Simulation summary

Formula  Space group  Case  Method  Remark  Result  lab value
Cl7 Cs1 Ti2  #13  -  r2SCAN+U+rVV10  -  constant-volume heat capacity at 50 K 81 J/(mol K); constant-volume heat capacity at 100 K 154 J/(mol K); constant-volume heat capacity at 200 K 213 J/(mol K); constant-volume heat capacity at 298 K 231 J/(mol K); constant-volume heat capacity at 600 K 245 J/(mol K); constant-volume heat capacity at 1000 K 248 J/(mol K)  -
Ag1 F6 Sr1  #166  -  r2SCAN  -  E<sub>hull</sub> 14 meV per atom; cohesive energy of the solid 3.45 eV atom⁻¹; DOS at the Fermi level 0.25 per eV per atom; γ<sub>band</sub> 4.64 mJ/(mol K²); ρ 4.80 g/cm³  -
Al2 Co2 Cu1  #160  -  PBEsol+DMFT  -  Sommerfeld coefficient γ 18.940 mJ/(mol K²)  -
Co1 Ga8 Y2  #123  -  r2SCAN  -  vibrational entropy S<sub>vib</sub> at T = 50 K 44 J/(mol K); vibrational entropy S<sub>vib</sub> at T = 100 K 143 J/(mol K); vibrational entropy S<sub>vib</sub> at T = 200 K 298 J/(mol K); vibrational entropy S<sub>vib</sub> at T = 298 K 400 J/(mol K); vibrational entropy S<sub>vib</sub> at T = 600 K 587 J/(mol K); vibrational entropy S<sub>vib</sub> at T = 1000 K 726 J/(mol K)  -
Al11 Ni12 Si1  #143  -  r2SCAN, harmonic, at constant volume  -  harmonic heat capacity at 298 K by r2SCAN 521 J/(mol K)  -
Ca2 Mg1 N1 Sb1  #123  -  r2SCAN  -  E<sub>hull</sub> 34 meV per atom; cohesive energy of the solid 3.76 eV atom⁻¹; DOS at the Fermi level 0.007 per eV per atom; γ<sub>band</sub> 0.085 mJ/(mol K²); ρ 3.86 g/cm³; formation energy with SOC -1.113 eV atom⁻¹  -
Ba2 Cu2 Ga1  #71  -  r2SCAN  -  E<sub>hull</sub> 54 meV per atom; cohesive energy of the solid 3.11 eV atom⁻¹; DOS at the Fermi level 0.78 per eV per atom; γ<sub>band</sub> 9.20 mJ/(mol K²); ρ 5.69 g/cm³  -
S8 Sn2 Ti1 V1  #10  -1% (001) biaxial strain  PBEsol+DMFT  -  Sommerfeld coefficient γ 31.96 mJ/(mol K²)  -
Se5 Zr1  #63  -  r2SCAN+rVV10  -  E<sub>hull</sub> 37 meV per atom; cohesive energy of the solid 4.04 eV atom⁻¹; DOS at the Fermi level 0.009 per eV per atom; γ<sub>band</sub> 0.12 mJ/(mol K²); ρ 5.11 g/cm³  -
K1 Mn3  #194  -  r2SCAN, harmonic  -  first phonon band gap edge ratio from r2SCAN (upper/lower, 1 when there is no gap) 1; vibrational zero-point energy at the r²SCAN level 21.9 meV per atom; phonon entropy at 298 K calculated with r2SCAN 172.4 J/(mol K)  -
Mn2 Si1 V1  #216  -  PBEsol+DMFT  -  Sommerfeld coefficient γ 57.28 mJ/(mol K²)  -
Mo2 Ni1 W2  #1  -  PBEsol+DMFT  -  Sommerfeld coefficient γ 14.060 mJ/(mol K²)  -
Dy1 P2 Ru2  #139  -  PBEsol+DMFT  -  Sommerfeld coefficient γ 4.515 mJ/(mol K²)  -
Mg1 Sb2 Se4  #166  -  a learned potential, harmonic, at constant volume, without any electrons' part, on a structure that the potential relaxed and DFT didn't  -  harmonic vibrational heat capacity at T = 298 K using a machine-learning force field (MLFF) 168.7 J/(mol K)  -
Hf1 In1 N1 V1  #164  -  PBEsol+DMFT  -  Sommerfeld coefficient γ 5.372 mJ/(mol K²)  -
Al<sub>0.62</sub>Y<sub>0.25</sub>Sr<sub>0.13</sub>O<sub>1.44</sub> glass  -  -  r2SCAN+rVV10  a learned potential made the glass  vibrational entropy at 300 K 2.07 k_B per atom; ZPE 78.2 meV per atom  -
PrCuIn  P-62m  -  r2SCAN  -  vibrational entropy S<sub>vib</sub> at T = 50 K 19.2 J/(mol K); vibrational entropy S<sub>vib</sub> at T = 100 K 54.3 J/(mol K); vibrational entropy S<sub>vib</sub> at T = 200 K 100.8 J/(mol K); vibrational entropy S<sub>vib</sub> at T = 298 K 129.6 J/(mol K); vibrational entropy S<sub>vib</sub> at T = 600 K 181.2 J/(mol K); vibrational entropy S<sub>vib</sub> at T = 1000 K 219.3 J/(mol K)  -
LaNi  Cmcm  -  r2SCAN  -  vibrational entropy S<sub>vib</sub> at T = 50 K 19.0 J/(mol K); vibrational entropy S<sub>vib</sub> at T = 100 K 44.8 J/(mol K); vibrational entropy S<sub>vib</sub> at T = 200 K 76.8 J/(mol K); vibrational entropy S<sub>vib</sub> at T = 298 K 96.2 J/(mol K); vibrational entropy S<sub>vib</sub> at T = 600 K 130.8 J/(mol K); vibrational entropy S<sub>vib</sub> at T = 1000 K 156.2 J/(mol K)  -
Ir6 Ti1 V1  #187  under 10 GPa pressure  PBEsol+DMFT  -  Sommerfeld coefficient γ 10.392 mJ/(mol K²)  -
Sc4 Zr1  #65  -  r2SCAN  -  E<sub>hull</sub> 77 meV per atom; cohesive energy of the solid 4.29 eV atom⁻¹; DOS at the Fermi level 0.97 per eV per atom; γ<sub>band</sub> 11.40 mJ/(mol K²); ρ 3.68 g/cm³  -
Co2 Y2 Zn15  #166  -  r2SCAN  -  E<sub>hull</sub> 43 meV per atom; cohesive energy of the solid 2.32 eV atom⁻¹; DOS at the Fermi level 0.32 per eV per atom; γ<sub>band</sub> 14.2 mJ/(mol K²); ρ 7.40 g/cm³  -
Br1 I2 Ru1  #40  -  r2SCAN+rVV10  -  E<sub>hull</sub> 11 meV per atom; cohesive energy of the solid 2.99 eV atom⁻¹; DOS at the Fermi level 0.45 per eV per atom; γ<sub>band</sub> 4.28 mJ/(mol K²); ρ 5.82 g/cm³; formation energy with SOC -0.213 eV atom⁻¹  -
epsilon-FeO(OH)  Pmn21  -  r2SCAN+U  -  vibrational entropy S<sub>vib</sub> at T = 50 K 1.2 J/(mol K); vibrational entropy S<sub>vib</sub> at T = 100 K 8.4 J/(mol K); vibrational entropy S<sub>vib</sub> at T = 200 K 30.8 J/(mol K); vibrational entropy S<sub>vib</sub> at T = 298 K 52.0 J/(mol K); vibrational entropy S<sub>vib</sub> at T = 600 K 102.0 J/(mol K); vibrational entropy S<sub>vib</sub> at T = 1000 K 145.2 J/(mol K)  FeO(OH) (Pnma): standard entropy = 59.72 J/(mol K) (powder, 298.15 K, adiabatic and semi-adiabatic calorimetry)
In2 S3 Se1 Y2  #156  -  r2SCAN+rVV10  -  constant-volume heat capacity at 50 K 79.2 J/(mol K); constant-volume heat capacity at 100 K 138.4 J/(mol K); constant-volume heat capacity at 200 K 179.2 J/(mol K); constant-volume heat capacity at 298 K 189.6 J/(mol K); constant-volume heat capacity at 600 K 196.8 J/(mol K); constant-volume heat capacity at 1000 K 198.4 J/(mol K)  -
Ca2SnS4  Pbam  -  r2SCAN+rVV10, quasi-harmonic to first order, at constant pressure, with the electrons' part, if any  -  heat capacity at constant pressure at 300 K (r2SCAN) 163.1 J/(mol K)  -
Sn1 Y2 Zn3  #69  -  r2SCAN  -  E<sub>hull</sub> 21 meV per atom; cohesive energy of the solid 3.21 eV atom⁻¹; DOS at the Fermi level 0.55 per eV per atom; γ<sub>band</sub> 7.74 mJ/(mol K²); ρ 6.40 g/cm³; formation energy with SOC -0.554 eV atom⁻¹  -
C5H12ClNO2  P21  -  r2SCAN+rVV10  -  constant-volume heat capacity at 50 K 48 J/(mol K); constant-volume heat capacity at 100 K 90 J/(mol K); constant-volume heat capacity at 200 K 143 J/(mol K); constant-volume heat capacity at 298 K 187 J/(mol K); constant-volume heat capacity at 600 K 300 J/(mol K); constant-volume heat capacity at 1000 K 388 J/(mol K)  -
Sc5Hf3N8  R-3m  -  a learned potential, harmonic, on a structure that the potential relaxed and DFT didn't  -  edge ratio ν<sub>high</sub>/ν<sub>low</sub> of the lowest-lying vibrational band gap predicted by an ML potential (1 for a gapless spectrum) 1.2; zero-point vibrational energy (ZPVE) from a machine-learning interatomic potential 69.9 meV per atom; S<sub>vib</sub> (298 K, MLIP) 262 J/(mol K)  -
Ge2 Nb1 Sc2 Ta1  #115  -  PBEsol+DMFT  -  Sommerfeld coefficient γ 18.984 mJ/(mol K²)  -
Nb2Co6B  Fm-3m  -  r2SCAN  -  E<sub>hull</sub> 113 meV per atom; cohesive energy of the solid 5.37 eV atom⁻¹; DOS at the Fermi level 0.47 per eV per atom; γ<sub>band</sub> 9.90 mJ/(mol K²); ρ 9.07 g/cm³  -
SrV6O11  P63/mmc  -  r2SCAN  -  E<sub>hull</sub> 0.0 meV per atom; cohesive energy of the solid 6.17 eV atom⁻¹; DOS at the Fermi level 0.40 per eV per atom; γ<sub>band</sub> 16.9 mJ/(mol K²); ρ 5.00 g/cm³  -
CoAgCu  C2/m  -  PBEsol+DMFT  -  Sommerfeld coefficient γ 40.83 mJ/(mol K²)  -